Simulation summary

rhombohedral MgTi2VO6 (space group R3) by DFT-HSE06 => calculated band gap Eg 1.51 eV
monoclinic CsUO2(SeO3)Cl (space group P2_1/c) by r²SCAN shifted to the HSE06 gap => long-wavelength index of refraction 1.74, high-frequency dielectric constant 3.01, n(589 nm) 1.77, birefringence Δn at long wavelengths 0.069, birefringence Δn at 589 nm 0.076, Abbe number 31
Sr2PdGa7 (space group P-4m2) by DFT-r2SCAN => elastic shear modulus 22.8 GPa, tensile modulus 61.1 GPa, Poisson ratio (ν) 0.34, calculated density 6.23 g/cm3, bulk modulus B 62.8 GPa, universal elastic anisotropy index 0.54
tetragonal NpCo2Ge2 (space group I4/mmm) by DFT-PBEsol => calculated band gap Eg 0.00 eV
CrB-type HfAl by DFT-r2SCAN (remark: metallic, and in good metals electrons carry most of the heat) => electronic thermal conductivity from the Wiedemann–Franz law at 300 K 29 W/m·K, K/μ 1.53, longitudinal elastic wave velocity (vl) 5.06 km/s, transverse elastic wave velocity vt 2.99 km/s, mean sound velocity vm 3.32 km/s, Debye temperature θD 372 K, amorphous limit of the lattice thermal conductivity 0.87 W/m·K
orthorhombic MgZrZnGa (space group Pmmm) by DFT-r2SCAN => K0 92 GPa
triclinic Sr2Co(SeO3)3 (space group P-1) by r²SCAN+U => C11 71.1 GPa, C12 29.1 GPa, C13 41.9 GPa, C22 71.7 GPa, C23 32.8 GPa, C33 79.4 GPa
CaMgRb2I6 (space group Pm) by r²SCAN+rVV10 (remark: doubtful) => harmonic average of the effective mass of holes over crystal directions 1.313 m0
cubic Cs10CaSn12 (space group I-43m) by DFT-r2SCAN => shortest Sn–Sn bond length 2.91 Å, shortest Ca–Sn bond length 3.48 Å, shortest Cs–Sn bond length 3.90 Å
monoclinic GaTeS3 (space group P2_1/c), at 300 K by r²SCAN+rVV10 => size of cubic forces relative to harmonic forces in per cent for classical thermal motion 18, percentage contribution of four-phonon processes to the scattering of heat-carrying phonons 9, coherence contribution to lattice thermal conductivity in percent 14
Ti4ZnGe7 (space group I-4m2) by DFT-r2SCAN => mean Bader atomic volume of titanium 10.7 Å^3, mean Bader atomic volume of zinc 14.1 Å^3, mean Bader atomic volume of germanium 19.1 Å^3
hexagonal ScMnGe (space group P-62m), isolated V solute atom by DFT-r2SCAN (remark: it replaces Sc) => solution energy at the solubility limit -0.13 eV, solute-induced volume change -6.5 Å³ per solute atom, magnetic moment m of the solute 2.2 μB
rhombohedral ordered Mg0.75Zn0.25Se (space group R-3m) by DFT-PBEsol => harmonic average of the effective mass of holes over crystal directions 0.564 m0, Voigt–Reuss–Hill shear modulus 40.96 GPa, E_VRH 102.6 GPa, stiffness matrix element C11 123.9 GPa, stiffness matrix element C12 43.63 GPa
cubic Si(110) with a cubic RbCl(110) overlayer, coincidence cell 2 by r²SCAN+rVV10 => work of separation W_sep 0.382 J m⁻², shortest interatomic distance across the interface 2.26 Å, potential step due to the interface dipole -2.49 eV
orthorhombic PtTe2 (space group Cmcm) by DFT-HSE06 => calculated band gap Eg 0.00 eV [observed: PtTe2 (layered 1T, P-3m1): band gap 0.5 eV (monolayer, scanning tunneling spectroscopy)]
monoclinic In3AsSe3 (space group Cm) by HSE06 + spin-orbit coupling => intrinsic carrier density at 600 K 4.1e+15 per cm³, intrinsic carrier density at 900 K 1.4e+17 per cm³